Task: estimate the r2SCAN result for Sc2Mg3Ag2Au (P-4m2).
Answer: nearest neighbours (Sc–Ag) 2.86 Å, nearest neighbours (Sc–Au) 2.86 Å, nearest neighbours (Mg–Ag) 2.91 Å and nearest neighbours (Mg–Mg) 2.96 Å

Q: What does HSE03 give for ζ-dimanganese nitride (remark: doubtful: it relaxed to a cell whose proportions differ from the given one's by over 8%)?
A: The theoretical band gap is 0.00 eV.

In experiments on Gd2O3 (C-type cubic, Ia-3), the bulk modulus is 134 GPa (B0' fixed at 4).
Q: What does r2SCAN give for hexagonal Gd2O3 (P-3m1)?
A: The gap slope with pressure is 11.9 meV/GPa, the theoretical gap slope with log volume is -1.67 eV, the log moment slope with log volume is 0.02 and the hydrostatic bulk modulus is 140 GPa.

Q: What does r2SCAN give for tetragonal VZn2In (P4/mmm)?
A: The wavelength (dip in reflectance) is 410 nm and the reflectance (dip in reflectance) is 49 %.

Q: What does PBEsol give for YTi2Al4 (I4/mmm)?
A: The energy of formation is -0.44 eV per atom.

Task: estimate the HSE06 result for trigonal RbNaNb2Se4 (P-3m1).
Answer: complexity factor of the electrons in HSE06 9.1, electron mass in HSE06, in the lightest direction 0.50 mₑ, electron mass in HSE06, in the heaviest direction 1.37 mₑ, least vertical distance from the electrons' band to the next, near its edge, in HSE06 0.03 eV, assured complexity factor of the electrons in HSE06 9.1 and assured density-of-states mass of the electrons in HSE06 3.79 mₑ

Task: estimate the r2SCAN result for tetragonal VFeRh2 (P4/mmm).
Answer: bulk modulus 215 GPa

Q: What does r2SCAN give for tetragonal Ra3Y2O5Cl2 (I4/mmm)?
A: The electron density of states mass is 0.58 m_e, the effective density of conduction states at 300 K is 1.1e+19 per cm³, the distance to the next conduction band is 0.08 eV, the hole mass is 2.7 m_e, the hole density of states mass is 6.7 m_e and the effective density of valence states at 300 K is 4.4e+20 per cm³.

Q: What does r2SCAN+SOC give for BaZnCu2P2 (P-3m1)?
A: The volume is 18.0 Å³ per atom.

Task: estimate the r2SCAN result for the (011) surface plane of orthorhombic NaCuSi (Pnma).
Answer: surface energy 0.68 J/m²

Q: What does r2SCAN+rVV10 give for rhombohedral In2Nb3S6 (R32)?
A: The absorption of a small sphere in water (400 to 700 nm) is 8.9 μm²/μm³ and the absorption of a small sphere in water (700 to 1350 nm) is 2.0 μm²/μm³.

Q: What does r2SCAN give for rhombohedral Ba2GaTaO6 (R-3m)?
A: The distance to the next valence band is 0.05 eV.

Task: estimate the r2SCAN result for the (101) surface plane of tetragonal YRh2Zn2 (P4/mbm) (11.2 Å thick film) (remark: doubtful: the cell, or its vacuum, may be too small for this result).
Answer: surface energy 1.19 J/m²

Task: estimate the HSE06 result for Rb4Pa3Si4O17 (C2/m).
Answer: theoretical band gap 0.45 eV

Q: What does r2SCAN give for the (10-10) surface plane of hexagonal dimolybdenum phosphide (P-62m)?
A: The surface energy is 1.73 J/m².

Q: What does r2SCAN give for tetragonal Sm2CoGa8 (P4/mmm) (remark: 4f moments left out)?
A: The net moment is 0.00 μB per atom.

Task: estimate the HSE06 result for the (001) surface plane of tetragonal Ti3Ni4Sb4 (I-42m) (terminated by 2 Ni, with Sb beneath, from the bulk band edges).
Answer: surface ionization energy 4.45 eV

Task: estimate the HSE06 result for Mo2NiPt (Pmm2) (at 2 GPa).
Answer: volume 13.8 Å³ per atom

Q: What does r2SCAN give for trigonal HgPdTeO6 (P-31c)?
A: The theoretical least direct gap is 1.79 eV and the theoretical band gap with spin-orbit coupling is 1.67 eV.

Q: What does r2SCAN+rVV10 give for monoclinic La6SiSb2Se3 (C2/m)?
A: The mean Bader charge (La) is 1.58 e, the mean Bader charge (Si) is -1.93 e, the mean Bader charge (Sb) is -1.65 e and the mean Bader charge (Se) is -1.43 e.

Experimentally, unstrained Cu2GeS3 (Cc) has a band gap of 1.59 eV (exciton photoluminescence).
Task: estimate the B3LYP result for monoclinic Cu2GeS3 (Cc) (-3% biaxial strain in the (100) plane).
Answer: theoretical band gap 1.86 eV

Task: estimate the r2SCAN result for rhombohedral AgAsS2O8 (R-3).
Answer: mean electron mass 0.82 electron masses

Task: estimate the r2SCAN result for rhombohedral Zr2V3Rh (R-3m).
Answer: field gradient Vzz (Zr) -4.50 ×10²¹ V/m², field gradient's asymmetry (Zr) 0.00, quadrupole coupling size (Zr) 19.1 MHz, highest NQR line (Zr) 5.74 MHz, field gradient Vzz (V) 1.10 ×10²¹ V/m² and field gradient's asymmetry (V) 0.58

Task: estimate the r2SCAN result for orthorhombic LaNi2Zn (Pmmn).
Answer: interband ε2 (0.5 eV) 53, interband ε2 (0.75 eV) 48, interband ε2 (1 eV) 41, interband ε2 (1.25 eV) 38, interband ε2 (1.5 eV) 25 and interband ε2 (2 eV) 20